We ran HSE06 on VNi2 (#139) and found that its average volume per atom is 11.2 Å^3/atom. When VNi2 (Immm) is measured, the volume is 11.57 Å³/atom (diffraction).

We ran PET-OMAD-S (machine-learned potential) on Zr4CN (#65) and found that its average volume per atom is 16.1 Å^3/atom.

We ran r²SCAN+D4 on CsLi2BiBr6 (R-3) and found that its average volume per atom is 36.7 Å^3/atom.

When Ca2Ni6P5 (#59) is calculated with r2SCAN, the average volume per atom is 15.5 Å^3/atom.

We ran r²SCAN+rVV10 on PdV2Te6 (#12) and found that its average volume per atom is 25.4 Å^3/atom.

We ran r2SCAN on LaNi4Rh (#65) and found that its average volume per atom is 14.7 Å^3/atom.

We ran r2SCAN on ErIrGe (#62) and found that its average volume per atom is 18.2 Å^3/atom.

We ran PBEsol on NiCu2In4 (R-3m) and found that its average volume per atom is 18.9 Å^3/atom.